DFT results

- VSrP₂O₈ (C2/m, #12): HISS (remark: doubtful) theoretical widest band gap in the vicinity of the Fermi level 4.001 eV
- Sc₃In₂Al₃N₈ (scandium indium aluminum nitride) (P2/m, #10): DFT-HSE06 theoretical widest band gap in the vicinity of the Fermi level 2.693 eV, theoretical energy of the lowest unoccupied state relative to the highest occupied state 2.693 eV
- CdZnS₂ (cadmium zinc sulfide) (P3m1, #156): SCAN theoretical widest band gap in the vicinity of the Fermi level 1.857 eV, theoretical energy of the lowest unoccupied state relative to the highest occupied state 1.857 eV
- ZnCd₄STe₄ (Cm, #8), Bi_Te defect (site 2 of 4), 1/12 substitution: DFT-PBEsol theoretical widest band gap in the vicinity of the Fermi level 0.242 eV, theoretical energy of the lowest unoccupied state relative to the highest occupied state 0.000 eV
- Ba2CuTeO6 (I4/mmm): r²SCANh theoretical widest band gap in the vicinity of the Fermi level 1.760 eV, theoretical energy of the lowest unoccupied state relative to the highest occupied state 1.760 eV, largest single-site spin moment (m_max) 0.761 μ_B
- Sc₂InAl₂N₅ (scandium indium aluminum nitride) (I4mm, #107), Zr_Sc defect (site 2 of 2), 1/10 substitution: DFT-PBEsol theoretical widest band gap in the vicinity of the Fermi level 0.467 eV, theoretical energy of the lowest unoccupied state relative to the highest occupied state 0.000 eV
- Mg₂Pb₅Se₇ (magnesium lead selenide) (P1̄, #2), Au_Mg defect, 1/4 substitution: SCAN+rVV10 theoretical widest band gap in the vicinity of the Fermi level 0.571 eV, theoretical energy of the lowest unoccupied state relative to the highest occupied state 0.000 eV
- In₃GaAl₂N₆ (indium gallium aluminum nitride) (R3, #146): DFT-HSE06 theoretical widest band gap in the vicinity of the Fermi level 1.964 eV, theoretical energy of the lowest unoccupied state relative to the highest occupied state 1.964 eV
- Li₃RhH₄ (lithium rhodium hydride) (Cmcm, #63): PBEsol0 theoretical widest band gap in the vicinity of the Fermi level 1.738 eV, theoretical energy of the lowest unoccupied state relative to the highest occupied state 1.738 eV
- VSrSi₂O₇ (Cmcm, #63): DFT-HSE06 theoretical widest band gap in the vicinity of the Fermi level 4.271 eV, theoretical energy of the lowest unoccupied state relative to the highest occupied state 4.271 eV, largest single-site spin moment (m_max) 0.777 μ_B
- LiO (P42/mnm), K substituting for Li, 1 in 16: DD-PBE0 theoretical widest band gap in the vicinity of the Fermi level 7.776 eV, theoretical energy of the lowest unoccupied state relative to the highest occupied state 7.776 eV [expt.: undoped LiO (P63/mmc): optical gap 3.0 eV (powder, 295 K, UV/Vis diffuse reflectance)]
- HgTe (P3221): DFT-HSE06 theoretical widest band gap in the vicinity of the Fermi level 1.291 eV, theoretical energy of the lowest unoccupied state relative to the highest occupied state 1.291 eV [expt.: HgTe (zincblende, F-43m): band gap 0.0 eV (298 K, zero-gap, direct)]